Calculated properties

r2SCAN+rVV10 run on C₃H₆Cl₄CuN₂O (P2₁/c) finished: valence-band separation E_v1 − E_v2 within the VBM spin channel = 0.08 eV
LAK run on beta-NaFeO2-type LiGaSe₂ finished: a = 6.960 Å, b = 8.348 Å, lattice constant c = 6.681 Å; vs expt.: a = 6.832, b = 8.237, c = 6.535 Å (diffraction, on the paper's own axes)
r2SCAN+U run on K₂Co₂(SO₄)₃ (P2₁2₁2₁) finished: K 3p PDOS per atom integrated over occupied states = 6.0, mean energy of the filled potassium 3p states measured from the valence band edge = -11.90 eV, Co 3d PDOS per atom integrated over occupied states = 7.2, mean energy of the filled cobalt 3d states measured from the valence band edge = -2.37 eV, S 3p PDOS per atom integrated over occupied states = 1.2, mean energy of the filled sulfur 3p states measured from the valence band edge = -6.79 eV
r2SCAN run on Hf3V2Ga3 (P63/mcm) finished: N(E_F) including spin-orbit coupling = 0.34 per eV per atom